Computed values

Calculations on CsMnF4 in #51 with r2SCAN+U yield a density of 4.39 g/cm3.

With phonons alone in PBEsol, at 300 K, we obtain for ordered Na0.5Li0.5Pd in #187 an electron MFP at room temperature of 32.9 nm.

When CdTe (F-43m) is measured, the hole mass is 0.72 m_e, the shear modulus is 14.2 GPa, the Young's modulus is 37 GPa (zincblende), the C11 is 53.5 GPa (cubic), the C12 is 36.5 GPa (zinc blende) and the C44 is 20.18 GPa (zinc blende, 298 K). With GGA-PBEsol, we obtain for CdTe an orientationally averaged effective hole mass (harmonic average) of 0.136 m₀, a G_VRH of 13.89 GPa, a polycrystalline Young's modulus (Hill) of 37.48 GPa, a c11 of 52.60 GPa, a c12 of 35.92 GPa and a c44 of 19.55 GPa.

In the lab, K2SiF6 (Fm-3m) shows a volume of 14.99 Å³/atom (diffraction). With r2SCAN+rVV10, we obtain for cubic K2SiF6 in Fm-3m an atomic volume of 13.9 Å³/atom.